compound, symmetry, case, method, remark, result, lab value
Al2 Pd9 Pt1, P4/mmm, -, r²SCAN, -, unscreened Drude plasma frequency ħω_p 3.87 eV; smallest principal value of unscreened ħω_p 3.43 eV; negative of the ratio of the real to the imaginary part of the permittivity at 633 nm 0.65; solar absorptance at zero transmittance 31 %; visible transmittance T_vis at a film thickness of 10 nm 24 %; width of the photon-energy range with hyperbolic dispersion 0.00 eV, -
Cl2 Dy1 H1, P21/m, -, r2SCAN+rVV10, 4f moments left out, magnetic moment 0.0 μB per atom, -
Pt3 Re1 Si4 Y2, P-4m2, -, SevenNet-0 (machine-learned potential), -, elastic stiffness constant C44 31.91 GPa; Poisson's ratio νH in the Hill approximation 0.412; longitudinal sound velocity vl (polycrystalline) 4.496 km/s; S-wave velocity of the polycrystalline material 1.740 km/s; Debye temperature from elastic constants 226.9 K, -
Ba1 Ga1 Nd1 O4, P212121, "Mg_Nd, growth conditions most conducive to defect formation", r2SCAN with HSE06 band edges, further charges may be stable, defect formation energy at mid-gap 1.29 eV, -
C10H13NOS, P-1, -, r2SCAN+rVV10, -, electron band mass 3.40 mₑ, -
Cu1 Ga1 Pt2, Cmmm, -, rev-vdW-DF2, -, ΔEf -0.4 eV atom⁻¹, -
Cu4 Pa1 Si3, P4/mmm, -, r²SCAN, -, 6d orbital population per Pa atom (occupied states) 3.4; EF-referenced center of mass of the occupied Pa 6d partial DOS -3.45 eV; 5f orbital population per Pa atom (occupied states) 1.7; EF-referenced center of mass of the occupied Pa 5f partial DOS -1.18 eV; 3d orbital population per Cu atom (occupied states) 9.7; EF-referenced center of mass of the occupied Cu 3d partial DOS -3.75 eV, -
Zn4As2P, Fd-3m, -, r²SCAN, -, 3p orbital population per P atom (occupied states) 4.6; EF-referenced center of mass of the occupied P 3p partial DOS -2.87 eV, -
Cs2PdHg2Cl8, C2/m, on the lattice of Tl2PdHg2Cl8, rVV10, -, calculated lowest direct bandgap 1.588 eV, -
Cd1 Mg1 S1 Se1, R3m, under biaxial strain of -1.5% in the (0001) plane, DD-RSH-CAM, -, calculated lowest direct bandgap 2.765 eV, -
In5P3AsSb, R3m, -, r²SCAN, -, ΔEf -0.3 eV atom⁻¹, -
erbium orthovanadate (ErVO4), I41/amd, -, optB86b-vdW, -, volume per atom 13 A^3/atom, volume = 13.17 Å³/atom (diffraction)
Au1 Ga2 Pd1 Sr1, P4/nmm, -, r²SCAN, -, N(EF) 0.47 per eV per atom, -
"tetragonal TaAs (101)/cubic CdF2 (111) interface, coincidence cell 2", -, -, r2SCAN+rVV10, -, shortest film–substrate distance 2.05 Å; interfacial dipole energy 0.0407 eV, -
Ir1 O7 Sr3 Ti1, I4mm, -, r²SCAN, -, Vzz at the Ti nucleus -0.48 ×10²¹ V/m²; η of the EFG at Ti 0.00; magnitude of the Ti quadrupole coupling constant 2.90 MHz; position of the highest-frequency peak in the titanium NQR spectrum 0.621 MHz, -
wurtzite germanium carbide, P63mc, -, MACE-MPA-0 (machine-learned potential), -, polycrystalline shear modulus in the Voigt-Reuss-Hill approximation 109.0 GPa; Young's modulus E in the Hill approximation 271.3 GPa; elastic stiffness constant C11 346.2 GPa; elastic stiffness constant C12 120.0 GPa; elastic stiffness constant C13 68.80 GPa; elastic stiffness constant C33 385.0 GPa, -